First-principles data

r²SCAN+rVV10 predicts that MoP2S2 in P3m1, No. 156 (temperature: 300) has a r2SCAN-BTE phonon thermal conductivity at 300 K, maximised over all directions of 86.92 W m⁻¹ K⁻¹, a direction-averaged phonon thermal conductivity of the isotopically pure crystal at 300 K from the Boltzmann transport equation with r2SCAN of 62.83 W m⁻¹ K⁻¹, a r2SCAN BTE 4ph share of heat-carrying phonon scattering at T = 300 K of 10.0 %, a thermal-conductivity-weighted median phonon mean free path at 300 K from r2SCAN BTE calculations of 103.7 nm, a κ_L along a at 300 K (BTE, r2SCAN) of 86.92 W m⁻¹ K⁻¹ and a lattice thermal cond. κ_latt ∥ b (T = 300 K, r2SCAN, Boltzmann eq.) of 86.92 W m⁻¹ K⁻¹.

r2SCAN predicts that Y2O5C in Cmcm, No. 63 (temperature: 300) has a r2SCAN-BTE phonon thermal conductivity at 300 K, maximised over all directions of 3.83 W m⁻¹ K⁻¹, a direction-averaged phonon thermal conductivity of the isotopically pure crystal at 300 K from the Boltzmann transport equation with r2SCAN of 3.53 W m⁻¹ K⁻¹, a r2SCAN BTE 4ph share of heat-carrying phonon scattering at T = 300 K of 13.4 %, a thermal-conductivity-weighted median phonon mean free path at 300 K from r2SCAN BTE calculations of 17.9 nm, a κ_L along a at 300 K (BTE, r2SCAN) of 3.64 W m⁻¹ K⁻¹ and a lattice thermal cond. κ_latt ∥ b (T = 300 K, r2SCAN, Boltzmann eq.) of 3.08 W m⁻¹ K⁻¹.

r2SCAN gives ZrCeSrBaO6 in P-1, No. 2 a r2SCAN-BTE phonon thermal conductivity at 300 K, maximised over all directions of 1.73 W m⁻¹ K⁻¹.

r2SCAN predicts that sphalerite (ZnS) has a r2SCAN-BTE phonon thermal conductivity at 300 K, maximised over all directions of 35.96 W m⁻¹ K⁻¹.

r²SCAN+rVV10 predicts that KLiCdTe2 in I-4m2 (temperature: 300) has a r2SCAN-BTE phonon thermal conductivity at 300 K, maximised over all directions of 1.06 W m⁻¹ K⁻¹, a direction-averaged phonon thermal conductivity of the isotopically pure crystal at 300 K from the Boltzmann transport equation with r2SCAN of 0.94 W m⁻¹ K⁻¹, a r2SCAN BTE 4ph share of heat-carrying phonon scattering at T = 300 K of 20.0 %, a thermal-conductivity-weighted median phonon mean free path at 300 K from r2SCAN BTE calculations of 12.3 nm, a κ_L along a at 300 K (BTE, r2SCAN) of 1.06 W m⁻¹ K⁻¹ and a lattice thermal cond. κ_latt ∥ b (T = 300 K, r2SCAN, Boltzmann eq.) of 1.06 W m⁻¹ K⁻¹.

r2SCAN predicts that tetragonal SiS2 in I-42d has a r2SCAN-BTE phonon thermal conductivity at 300 K, maximised over all directions of 16.58 W m⁻¹ K⁻¹.

r2SCAN predicts that SnMg2SiN4 in I-42m, No. 121 has a r2SCAN-BTE phonon thermal conductivity at 300 K, maximised over all directions of 53.08 W m⁻¹ K⁻¹.

r2SCAN predicts that Zr2TiO6 in P42/mnm has a r2SCAN-BTE phonon thermal conductivity at 300 K, maximised over all directions of 5.05 W m⁻¹ K⁻¹.

r²SCAN+rVV10 predicts that SnGaInCdP4 in I-4, No. 82 (temperature: 300) has a r2SCAN-BTE phonon thermal conductivity at 300 K, maximised over all directions of 24.78 W m⁻¹ K⁻¹, a direction-averaged phonon thermal conductivity of the isotopically pure crystal at 300 K from the Boltzmann transport equation with r2SCAN of 25.52 W m⁻¹ K⁻¹, a r2SCAN BTE 4ph share of heat-carrying phonon scattering at T = 300 K of 15.9 %, a κ_L along a at 300 K (BTE, r2SCAN) of 24.78 W m⁻¹ K⁻¹, a lattice thermal cond. κ_latt ∥ b (T = 300 K, r2SCAN, Boltzmann eq.) of 24.78 W m⁻¹ K⁻¹ and a κ_L along c at 300 K (r2SCAN-BTE) of 22.90 W m⁻¹ K⁻¹.

r²SCAN+rVV10 predicts that CdTlRbSe3 in C2, No. 5 has a r2SCAN-BTE phonon thermal conductivity at 300 K, maximised over all directions of 0.41 W m⁻¹ K⁻¹.

r2SCAN gives Al2ZnO4 spinel in Fd-3m, No. 227 a r2SCAN-BTE phonon thermal conductivity at 300 K, maximised over all directions of 29.16 W m⁻¹ K⁻¹.

r²SCAN+rVV10 predicts that Mg2SeS in P-4m2 has a r2SCAN-BTE phonon thermal conductivity at 300 K, maximised over all directions of 21.15 W m⁻¹ K⁻¹.

r²SCAN+rVV10 gives chalcopyrite InAgTe2 (temperature: 300) a r2SCAN-BTE phonon thermal conductivity at 300 K, maximised over all directions of 1.68 W m⁻¹ K⁻¹, a direction-averaged phonon thermal conductivity of the isotopically pure crystal at 300 K from the Boltzmann transport equation with r2SCAN of 1.59 W m⁻¹ K⁻¹, a r2SCAN BTE 4ph share of heat-carrying phonon scattering at T = 300 K of 35.0 %, a thermal-conductivity-weighted median phonon mean free path at 300 K from r2SCAN BTE calculations of 91.2 nm, a κ_L along a at 300 K (BTE, r2SCAN) of 1.54 W m⁻¹ K⁻¹ and a lattice thermal cond. κ_latt ∥ b (T = 300 K, r2SCAN, Boltzmann eq.) of 1.54 W m⁻¹ K⁻¹. As measured, it has a thermal conductivity of 0.015 W/(cm K) (chalcopyrite).

r²SCAN+rVV10 gives Cs4SiTe4 in P-43n, No. 218 (temperature: 300) a r2SCAN-BTE phonon thermal conductivity at 300 K, maximised over all directions of 0.38 W m⁻¹ K⁻¹, a direction-averaged phonon thermal conductivity of the isotopically pure crystal at 300 K from the Boltzmann transport equation with r2SCAN of 0.38 W m⁻¹ K⁻¹, a r2SCAN BTE 4ph share of heat-carrying phonon scattering at T = 300 K of 7.2 %, a thermal-conductivity-weighted median phonon mean free path at 300 K from r2SCAN BTE calculations of 15.0 nm, a κ_L along a at 300 K (BTE, r2SCAN) of 0.38 W m⁻¹ K⁻¹ and a lattice thermal cond. κ_latt ∥ b (T = 300 K, r2SCAN, Boltzmann eq.) of 0.38 W m⁻¹ K⁻¹.

r²SCAN+rVV10 predicts that BiTeI in F-43m (temperature: 300) has a r2SCAN-BTE phonon thermal conductivity at 300 K, maximised over all directions of 0.83 W m⁻¹ K⁻¹, a direction-averaged phonon thermal conductivity of the isotopically pure crystal at 300 K from the Boltzmann transport equation with r2SCAN of 0.84 W m⁻¹ K⁻¹, a r2SCAN BTE 4ph share of heat-carrying phonon scattering at T = 300 K of 11.0 %, a thermal-conductivity-weighted median phonon mean free path at 300 K from r2SCAN BTE calculations of 72.1 nm, a κ_L along a at 300 K (BTE, r2SCAN) of 0.83 W m⁻¹ K⁻¹ and a lattice thermal cond. κ_latt ∥ b (T = 300 K, r2SCAN, Boltzmann eq.) of 0.83 W m⁻¹ K⁻¹. In the lab, BiTeI (P3m1) shows a thermal conductivity of 0.86 W/(m K) (in the basal plane, 295 K, less the electrons' part).

r2SCAN gives LuLaO3 in Pnma, No. 62 a r2SCAN-BTE phonon thermal conductivity at 300 K, maximised over all directions of 2.93 W m⁻¹ K⁻¹.

r2SCAN gives LaKTe2 in R-3m, No. 166 a r2SCAN-BTE phonon thermal conductivity at 300 K, maximised over all directions of 3.22 W m⁻¹ K⁻¹.

r2SCAN predicts that MoRbSbO6 in Ima2, No. 46 (temperature: 300) has a r2SCAN-BTE phonon thermal conductivity at 300 K, maximised over all directions of 2.31 W m⁻¹ K⁻¹, a direction-averaged phonon thermal conductivity of the isotopically pure crystal at 300 K from the Boltzmann transport equation with r2SCAN of 1.96 W m⁻¹ K⁻¹, a r2SCAN BTE 4ph share of heat-carrying phonon scattering at T = 300 K of 12.0 %, a thermal-conductivity-weighted median phonon mean free path at 300 K from r2SCAN BTE calculations of 3.2 nm, a κ_L along a at 300 K (BTE, r2SCAN) of 2.31 W m⁻¹ K⁻¹ and a lattice thermal cond. κ_latt ∥ b (T = 300 K, r2SCAN, Boltzmann eq.) of 1.83 W m⁻¹ K⁻¹.

r2SCAN gives PbTeO3 in P41 (temperature: 300) a r2SCAN-BTE phonon thermal conductivity at 300 K, maximised over all directions of 0.76 W m⁻¹ K⁻¹, a direction-averaged phonon thermal conductivity of the isotopically pure crystal at 300 K from the Boltzmann transport equation with r2SCAN of 0.74 W m⁻¹ K⁻¹, a r2SCAN BTE 4ph share of heat-carrying phonon scattering at T = 300 K of 20.1 %, a thermal-conductivity-weighted median phonon mean free path at 300 K from r2SCAN BTE calculations of 7.2 nm, a κ_L along a at 300 K (BTE, r2SCAN) of 0.76 W m⁻¹ K⁻¹ and a lattice thermal cond. κ_latt ∥ b (T = 300 K, r2SCAN, Boltzmann eq.) of 0.76 W m⁻¹ K⁻¹.

r2SCAN predicts that Ta2PbO6 in C2/c, No. 15 has a r2SCAN-BTE phonon thermal conductivity at 300 K, maximised over all directions of 5.12 W m⁻¹ K⁻¹.

r²SCAN+rVV10 predicts that CdHgMg2Se4 in I-42m, No. 121 has a r2SCAN-BTE phonon thermal conductivity at 300 K, maximised over all directions of 2.23 W m⁻¹ K⁻¹.

r2SCAN predicts that MgZn2As2 in P-3m1 (temperature: 300) has a r2SCAN-BTE phonon thermal conductivity at 300 K, maximised over all directions of 2.87 W m⁻¹ K⁻¹, a direction-averaged phonon thermal conductivity of the isotopically pure crystal at 300 K from the Boltzmann transport equation with r2SCAN of 2.54 W m⁻¹ K⁻¹, a r2SCAN BTE 4ph share of heat-carrying phonon scattering at T = 300 K of 10.1 %, a thermal-conductivity-weighted median phonon mean free path at 300 K from r2SCAN BTE calculations of 12.3 nm, a κ_L along a at 300 K (BTE, r2SCAN) of 2.87 W m⁻¹ K⁻¹ and a lattice thermal cond. κ_latt ∥ b (T = 300 K, r2SCAN, Boltzmann eq.) of 2.87 W m⁻¹ K⁻¹.

r²SCAN+rVV10 predicts that In2KCsSb8 in P2, No. 3 (temperature: 300) has a r2SCAN-BTE phonon thermal conductivity at 300 K, maximised over all directions of 0.81 W m⁻¹ K⁻¹, a direction-averaged phonon thermal conductivity of the isotopically pure crystal at 300 K from the Boltzmann transport equation with r2SCAN of 0.50 W m⁻¹ K⁻¹, a r2SCAN BTE 4ph share of heat-carrying phonon scattering at T = 300 K of 22.0 %, a thermal-conductivity-weighted median phonon mean free path at 300 K from r2SCAN BTE calculations of 22.1 nm, a κ_L along a at 300 K (BTE, r2SCAN) of 0.81 W m⁻¹ K⁻¹ and a lattice thermal cond. κ_latt ∥ b (T = 300 K, r2SCAN, Boltzmann eq.) of 0.47 W m⁻¹ K⁻¹.

r2SCAN predicts that In2CaP2 in P6_3/mmc, No. 194 has a r2SCAN-BTE phonon thermal conductivity at 300 K, maximised over all directions of 6.33 W m⁻¹ K⁻¹.

r2SCAN predicts that α-Al2O3 has a r2SCAN-BTE phonon thermal conductivity at 300 K, maximised over all directions of 38.18 W m⁻¹ K⁻¹.

r2SCAN gives AlZnHgCuSe4 in I-4, No. 82 (temperature: 300) a r2SCAN-BTE phonon thermal conductivity at 300 K, maximised over all directions of 2.38 W m⁻¹ K⁻¹, a direction-averaged phonon thermal conductivity of the isotopically pure crystal at 300 K from the Boltzmann transport equation with r2SCAN of 2.21 W m⁻¹ K⁻¹, a Γ_4ph/Γ_total of heat-carrying phonons (r2SCAN, 300 K) of 21 %, a thermal-conductivity-weighted median phonon mean free path at 300 K from r2SCAN BTE calculations of 125.0 nm, a κ_L along a at 300 K (BTE, r2SCAN) of 2.38 W m⁻¹ K⁻¹ and a lattice thermal cond. κ_latt ∥ b (T = 300 K, r2SCAN, Boltzmann eq.) of 2.38 W m⁻¹ K⁻¹.

r2SCAN predicts that GaTlGeSiO6 in I4_1/a, No. 88 (temperature: 300) has a r2SCAN-BTE phonon thermal conductivity at 300 K, maximised over all directions of 0.79 W m⁻¹ K⁻¹, a direction-averaged phonon thermal conductivity of the isotopically pure crystal at 300 K from the Boltzmann transport equation with r2SCAN of 0.74 W m⁻¹ K⁻¹, a r2SCAN BTE 4ph share of heat-carrying phonon scattering at T = 300 K of 28.9 %, a thermal-conductivity-weighted median phonon mean free path at 300 K from r2SCAN BTE calculations of 0.8 nm, a κ_L along a at 300 K (BTE, r2SCAN) of 0.71 W m⁻¹ K⁻¹ and a lattice thermal cond. κ_latt ∥ b (T = 300 K, r2SCAN, Boltzmann eq.) of 0.71 W m⁻¹ K⁻¹.

r²SCAN+rVV10 gives Hg2GeTe4 in I-4 (temperature: 300) a r2SCAN-BTE phonon thermal conductivity at 300 K, maximised over all directions of 1.24 W m⁻¹ K⁻¹, a direction-averaged phonon thermal conductivity of the isotopically pure crystal at 300 K from the Boltzmann transport equation with r2SCAN of 1.10 W m⁻¹ K⁻¹, a r2SCAN BTE 4ph share of heat-carrying phonon scattering at T = 300 K of 17.6 %, a thermal-conductivity-weighted median phonon mean free path at 300 K from r2SCAN BTE calculations of 59.1 nm, a κ_L along a at 300 K (BTE, r2SCAN) of 1.24 W m⁻¹ K⁻¹ and a lattice thermal cond. κ_latt ∥ b (T = 300 K, r2SCAN, Boltzmann eq.) of 1.24 W m⁻¹ K⁻¹. Measurements on Hg2GeTe4 (I-4) find a thermal conductivity of 1 W/(m K) (polycrystal, 323 K, less the electrons' part).

r²SCAN+rVV10 gives VS in P6_3/mmc, No. 194 (temperature: 300) (remark: without scattering by spins) a r2SCAN-BTE phonon thermal conductivity at 300 K, maximised over all directions of 29.95 W m⁻¹ K⁻¹, a direction-averaged phonon thermal conductivity of the isotopically pure crystal at 300 K from the Boltzmann transport equation with r2SCAN of 25.51 W m⁻¹ K⁻¹, a κ_L along a at 300 K (BTE, r2SCAN) of 23.13 W m⁻¹ K⁻¹, a lattice thermal cond. κ_latt ∥ b (T = 300 K, r2SCAN, Boltzmann eq.) of 23.13 W m⁻¹ K⁻¹ and a κ_L along c at 300 K (r2SCAN-BTE) of 29.95 W m⁻¹ K⁻¹.

r2SCAN gives PdAg2O3 in Cm, No. 8 (temperature: 300) a r2SCAN-BTE phonon thermal conductivity at 300 K, maximised over all directions of 3.89 W m⁻¹ K⁻¹, a direction-averaged phonon thermal conductivity of the isotopically pure crystal at 300 K from the Boltzmann transport equation with r2SCAN of 3.17 W m⁻¹ K⁻¹, a r2SCAN BTE 4ph share of heat-carrying phonon scattering at T = 300 K of 14.8 %, a thermal-conductivity-weighted median phonon mean free path at 300 K from r2SCAN BTE calculations of 8.5 nm, a κ_L along a at 300 K (BTE, r2SCAN) of 2.87 W m⁻¹ K⁻¹ and a lattice thermal cond. κ_latt ∥ b (T = 300 K, r2SCAN, Boltzmann eq.) of 2.60 W m⁻¹ K⁻¹.

r²SCAN+rVV10 gives HgZnSnTe4 in I-4 (temperature: 300) a r2SCAN-BTE phonon thermal conductivity at 300 K, maximised over all directions of 1.45 W m⁻¹ K⁻¹, a direction-averaged phonon thermal conductivity of the isotopically pure crystal at 300 K from the Boltzmann transport equation with r2SCAN of 1.46 W m⁻¹ K⁻¹, a r2SCAN BTE 4ph share of heat-carrying phonon scattering at T = 300 K of 17.0 %, a thermal-conductivity-weighted median phonon mean free path at 300 K from r2SCAN BTE calculations of 60.1 nm, a κ_L along a at 300 K (BTE, r2SCAN) of 1.45 W m⁻¹ K⁻¹ and a lattice thermal cond. κ_latt ∥ b (T = 300 K, r2SCAN, Boltzmann eq.) of 1.45 W m⁻¹ K⁻¹.

r2SCAN gives Si3N4 in P6_3/m, No. 176 (temperature: 300) a r2SCAN-BTE phonon thermal conductivity at 300 K, maximised over all directions of 263.98 W m⁻¹ K⁻¹, a direction-averaged phonon thermal conductivity of the isotopically pure crystal at 300 K from the Boltzmann transport equation with r2SCAN of 129.02 W m⁻¹ K⁻¹, a r2SCAN BTE 4ph share of heat-carrying phonon scattering at T = 300 K of 1.8 %, a thermal-conductivity-weighted median phonon mean free path at 300 K from r2SCAN BTE calculations of 231.5 nm, a κ_L along a at 300 K (BTE, r2SCAN) of 51.31 W m⁻¹ K⁻¹ and a lattice thermal cond. κ_latt ∥ b (T = 300 K, r2SCAN, Boltzmann eq.) of 51.31 W m⁻¹ K⁻¹. Measurements on Si3N4 (P63) find a thermal conductivity of 69 W/(m K) (in the basal plane, 300 K, thermoreflectance microscopy).